Simulation summary

Calculations on monoclinic Hg3Tl4O2 in C2/m, #12 with r²SCAN+rVV10 yield a field gradient Vzz (O) of 2.43 ×10²¹ V/m², a field gradient's asymmetry (O) of 0.51, a quadrupole coupling size (O) of 1.50 MHz and a highest NQR line (O) of 0.431 MHz. Calculations on monoclinic SiP2O7 in P21/c (at 600 K) with DFT (r2SCAN) yield a lattice thermal conductivity (a) of 5.7 W/(m K), a lattice thermal conductivity (b) of 3.8 W/(m K) and a lattice thermal conductivity (c) of 5.4 W/(m K). Calculations on Ir4Sn3Ge in Pm with DFT (r2SCAN) yield a nearest neighbours (Ir–Ge) of 2.53 Å and a nearest neighbours (Ir–Sn) of 2.61 Å. With hybrid DFT (HSE06), we obtain for the Al_i defect in rutile titania an emission width at 300 K (hole capture at charge +2) of 0.67 eV. Calculations on tetragonal SiS2 in I-42d (+2.25% uniaxial strain along [110], other dimensions held) with HSE12s yield a calculated band gap of 4.4 eV. With r²SCAN+rVV10, we obtain for RbMgAsI6 in P312 a distance to the next valence band of 0.01 eV. Calculations on the F_O defect in triclinic C17H15N3O4S in P-1, #2 (2i position, fractional coordinates 0.48, 0.56, 0.74) with r²SCAN+rVV10 with HSE06 band edges yield a transition level below conduction band (+1/0) of 2.49 eV and a transition level above valence band (0/-1) of 2.46 eV. Calculations on CuAgSb in F-43m with DFT (r2SCAN) yield a colour CIELAB (L*) of 58, a colour CIELAB (a*) of 8, a colour CIELAB (b*) of -33 and a colour CIELAB (C*) of 34. Calculations on KHg(CN)2I in Cmcm with hybrid DFT (HSE06) yield a calculated band gap of 3.5 eV. Calculations on cubic Nb3W in Fm-3m, #225 with DFT (r2SCAN) yield a unscreened plasma energy of free electrons of 8.56 eV, a lowest plasmon of 11.67 eV, a plasmonic quality −ε1/ε2 at 633 nm of 0.12, a sunlight absorbed by an opaque piece of 32 %, a daylight through a 10 nm film of 20 % and a mean interband ε2 from 800 to 2500 nm of 15. With hybrid DFT (HSE06), we obtain for orthorhombic Ru2Pt in Immm, #71 a lowest optical phonon at the zone centre (negative if imaginary) of 127.5 cm⁻¹. With r²SCAN+rVV10, we obtain for ZrTaS4 in P2/m a nearest neighbours (Ta–S) of 2.47 Å and a nearest neighbours (Zr–S) of 2.55 Å. With hybrid DFT (HSE06), we obtain for the Cr_Al defect in monoclinic Al7BN8 in Cm, #8 (site 4b, x/a = 0.34, y/b = 0.24, z/c = 0.17) a zero phonon line (electron capture at charge +1) of 2.91 eV and a mean phonon energy (electron capture at charge +1) of 86 meV. Calculations on monoclinic SrCa2SnSe4 in P2/m, #10 with r²SCAN+rVV10 yield an electrons per atom (filled shells, Sn 5s) of 1.9, a band centre from the valence band top (filled shells, Sn 5s) of -5.37 eV, an electrons per atom (filled shells, Sn 5p) of 1.7, an electrons per atom (filled shells, Se 4p) of 5.2 and a band centre from the valence band top (filled shells, Se 4p) of -2.20 eV. With a Pourbaix diagram (r²SCAN, with tabulated energies of ions and oxides), we obtain for trigonal Mg4Nb2O9 in P-3c1, #165 (pH: 7) a driving force to decompose in water at pH 7 and 1.23 V of 0.14 eV per atom and a share of its atoms other than O and H that dissolve or leave as gas at pH 7 and 1.23 V of 67 %. Calculations on CrSiTe3 in R-3 with r²SCAN+rVV10 yield a barrier to sliding of 1.58 meV/Å² and a barrier to sliding, at the harder gap if there are two of 1.58 meV/Å². With DFT (r2SCAN), we obtain for tetragonal Hf2FePd9 in P4/mmm, #123 a bulk modulus of 190 GPa. Calculations on the cubic Mo3Si(111)/orthorhombic W2C(101) interface with r²SCAN+rVV10 yield a work of separation of 5.45 J/m², a shortest distance across of 2.10 Å and a contact potential of -0.28 eV. Calculations on monoclinic Ca4O3F2 in C2/m, #12 with DFT (r2SCAN) (remark: doubtful) yield a hole mass (harmonic mean over directions) of 1.702 m_e. Calculations on trigonal Ca2NbN2 in P-3m1, #164 with r²SCAN+rVV10 yield a shear modulus of 32 GPa and a Young's modulus of 87 GPa. With r²SCAN+rVV10, we obtain for Au(111) on Sn-ended CaSnO3(010) (orthorhombic perovskite structure) a spacing of 2.21 Å. With DFT (r2SCAN), we obtain for orthorhombic ordered Ta0.5Nb0.5Ni2Ir in Amm2, #38 a shear modulus of 114 GPa, a Young's modulus of 300 GPa, a Poisson ratio of 0.31, a density of 14.1 g/cm³, a hydrostatic bulk modulus of 270 GPa and a universal anisotropy index of 0.24. With r²SCAN+rVV10, we obtain for the (101) surface plane of tetragonal In2Se5 in I4/m, #87 (top layer Se, then In, Se and Se) an outer atoms move out from slab middle (Se) of 0.30 Å. With DFT (r2SCAN), we obtain for hexagonal Ti6IrSe2 in P-62m, #189 a reflectance (450 nm) of 52 %, a reflectance (550 nm) of 59 %, a reflectance (633 nm) of 62 % and a reflectance (650 nm) of 62 %.